When RbV5S8 (#8) is calculated with r2SCAN, the enthalpy of formation is -1.30 eV atom⁻¹. When ZrMnPt2 (#119) is calculated with r2SCAN, the fractional change in magnetic moment per fractional change in volume is 0.50 and the bulk modulus is 181 GPa. We ran r2SCAN on TaRhSi (#11) and found that its bare conduction-electron plasma energy Ep is 1.96 eV, its minimum unscreened plasma energy over polarizations is 1.29 eV, its position of the lowest plasmon resonance is 22.07 eV, its solar-weighted absorptance of an optically thick sample is 46 %, its T_vis of a 10 nm film is 16 % and its width of the photon-energy range with hyperbolic dispersion is 0.00 eV. When a random alloy of Lu0.1Bi0.9VO4 (#88) is calculated with HSE06, the calculated electronic band gap Eg with SOC included is 3.19 eV, the calculated min. direct gap is 3.44 eV, the calculated bandgap bowing coefficient b is 1.42 eV and the band gap bowing with SOC is 1.55 eV. When Mn2Fe5Co3 (#10) is calculated with PBEsol (remark: doubtful), the magnetic moment is 0.62 μ_B/atom. We ran r²SCAN+rVV10 on In4Te3Se (Pmn21) and found that its energy above the convex hull is 150 meV/atom, its atomisation energy per atom is 2.94 eV atom⁻¹, its theoretical density is 5.23 g/cc and its DFT+SOC formation energy is -0.336 eV atom⁻¹. When Na2MnCr2O6 (#12) is calculated with r²SCAN+U, the CBM effective mass is 4.70 m_e. We ran r2SCAN on the (131) surface of Ce3GeTe2 (#12) and found that its workfunction is 2.99 eV. We ran r2SCAN on a neutral phosphorus-site vacancy (V_P) (site 1 of 4) in In7GaP4As4 (#160) (48-atom cell) and found that its average outward displacement of the defect's nearest neighbors is -0.247 Å and its largest atomic shift in the host crystal is 0.406 Å. When Ba3MoN3 (#176) is calculated with r2SCAN, the volume is 24.6 Å3/atom. When Zn2(OH)3Cl (Pnma) is calculated with r2SCAN, the energy separation between the two highest valence bands is 0.03 eV. When Cd3HgZn2Te6 (#8) (+3% biaxial strain in the (100) plane) is calculated with PBEsol, the calculated minimum vertical band gap is 0.327 eV. When the (131) surface of Er4AlS2 (#63) is calculated with r2SCAN, the surface formation energy is 1.11 J m⁻². We ran r²SCAN+U on SrCo3(CO3)4 (#146) and found that its 298 K rms displacement ⟨u_c²⟩^(1/2) of oxygen atoms is 0.128 Å and its root mean square atomic displacement (O, ⊥ c, 298 K) is 0.104 Å. When LaMg5Ni (#63) is calculated with r2SCAN, the average La Bader charge is 0.97 e, the average Mg Bader charge is 0.49 e and the average Ni Bader charge is -3.44 e. We ran r²SCAN+rVV10 with HSE06 band edges on a trigonal MgBr2(0001)/tetragonal MgH2(110) stack and found that its valence band offset (MgBr2 relative to MgH2) is -0.724 eV and its conduction band offset (MgBr2 relative to MgH2) is -0.144 eV. We ran r²SCAN+rVV10 on Fr4AuCl3 (Cmmm) and found that its calculated band gap is 3.33 eV. We ran HSE06 on ordered Sn0.75Ge0.25S2 (#1) and found that its enthalpy of formation is -0.30 eV atom⁻¹. When CsCl-type VFe is calculated with r2SCAN, the largest local moment is 2.47 μ_B, the saturation magnetic polarisation Js is 0.38 T and the absolute value of the spin polarization at EF is 34 %. Experiment gives VFe (Pm-3m) an ordered moment of 1.14 μB (CsCl type, ordered, for Fe, approximate, derived from sublattice moments of 80% ordered sample) and a saturation moment per atom of 0.49 μB (CuZn type, 0 K, ordered state). We ran PET-OMat-S (machine-learned potential) on Mn5CoZn4 (#123) (remark: doubtful: it relaxed to a cell whose proportions differ from the given one's by over 8%) and found that its volume is 13.4 Å3/atom. When LaCuSe2 (#14) is calculated with r2SCAN, the volume is 23.4 Å3/atom. In experiments on it, the volume is 23.06 Å³/atom (diffraction). We ran PBEsol on YSc4N5 (R-3m) (-1% uniaxial strain along [1-100]) and found that its volume is 11.7 Å3/atom. When F on O's site in SiP2O7 (P63/m) (site 12i at 0.06 0.33 0.09) is calculated with r²SCAN with HSE06 band edges, the luminescence band width at room temperature for capture of a hole by the defect with charge -1 is 0.92 eV. When CePt2Al2 (#129) is calculated with r2SCAN, the 3p orbital population per Al atom (occupied states) is 2.1 and the band center ε_3p − EF of occupied Al states is -3.25 eV. We ran r²SCAN + spin-orbit coupling on electrons in ordered Hf0.25Zr0.75O2 (#121) and found that its Seebeck coefficient at room temperature and a carrier concentration of 1e+18 cm⁻³ is -496 uV/K, its Seebeck coefficient at room temperature and a carrier concentration of 1e+19 cm⁻³ is -300 uV/K, its Seebeck coefficient at room temperature and a carrier concentration of 1e+20 cm⁻³ is -126 uV/K and its Seebeck coefficient at room temperature and a carrier concentration of 1e+21 cm⁻³ is -60 uV/K. We ran r²SCAN+U on Na3Fe2SnO6 (#5) and found that its calculated band gap is 1.44 eV. When Y2PtZn (#11) is calculated with r2SCAN, the Y 4d partial density of states at the Fermi level per eV per Y atom is 1.00, the Pt 5d partial density of states at the Fermi level per eV per Pt atom is 0.10 and the Zn 3d partial density of states at the Fermi level per eV per Zn atom is 0.009. We ran r2SCAN on Ti6CoAs2 (#189) and found that its Ti 3d partial density of states at the Fermi level per eV per Ti atom is 0.69, its Co 3d partial density of states at the Fermi level per eV per Co atom is 0.54, its As 4s partial density of states at the Fermi level per eV per As atom is 0.004 and its As 4p partial density of states at the Fermi level per eV per As atom is 0.034. We ran r2SCAN on CuMgScSe3 (Cmcm) and found that its energy above the convex hull is 109 meV/atom, its atomisation energy per atom is 4.12 eV atom⁻¹ and its theoretical density is 5.06 g/cc. When MgZn2O3 (#156) is calculated with PBEsol, the min. optical phonon freq. at Γ (imag. as negative) is 77.02 cm⁻¹. When GaNb(PO4)2(SO4) (#9) is calculated with r2SCAN, the unsigned quadrupole coupling constant (QCC) of Nb is 48.7 MHz, the highest nuclear quadrupole resonance frequency of niobium is 7.79 MHz, the EFG tensor eigenvalue Vzz for S is -2.59 ×10²¹ V/m², the electric field gradient asymmetry η at the sulfur nucleus is 0.45, the unsigned quadrupole coupling constant (QCC) of S is 4.34 MHz and the highest nuclear quadrupole resonance frequency of sulfur is 2.24 MHz. We ran HSE06 on YLuNb2O8 (#5) (1 + 1 superlattice) and found that its calculated band gap is 5.29 eV.